Simulation summary

Crystal & Space group & Functional & Magnetization M [Bohr magnetons per atom] & lab value \\
\hline
AgBiSBr₂ & Cmcm & optB86b-vdW & 0.00 & - \\
ZrWCo₄Ga₂ & P4/mmm & r2SCAN meta-GGA & 0.50 & - \\
LaOs₂P₂ & P4/nmm & r2SCAN meta-GGA & 0.00 & - \\
Ca₄OI₆ & P6₃mc & r2SCAN meta-GGA & 0.00 & - \\
NaCoCl₃ & Cc & DFT (PBE) & 0.00 & - \\
YInF6 & R-3 & r²SCAN+rVV10 & 0.00 & - \\
Ba3P4O13 & P-1 & DFT (PBE) & 0.00 & - \\
Na₅InSe₄ & I222 & r²SCAN+rVV10 & 0.00 & - \\
Pt₂HfAl & P6₃/mmc & DFT (PBE) & 0.00 & - \\
WO₃ & Ibam & r²SCAN+rVV10 & 0.00 & - \\
CrCl3 & P63/mcm & r2SCAN meta-GGA & 0.00 & CrCl3 (rhombohedral low-temperature phase, R-3): saturation moment per atom = 0.75 μB (in a saturating field, 2 K, magnetization) \\
Hg₂Sb₄O₅Br₄ & P2₁/c & r2SCAN meta-GGA & 0.00 & - \\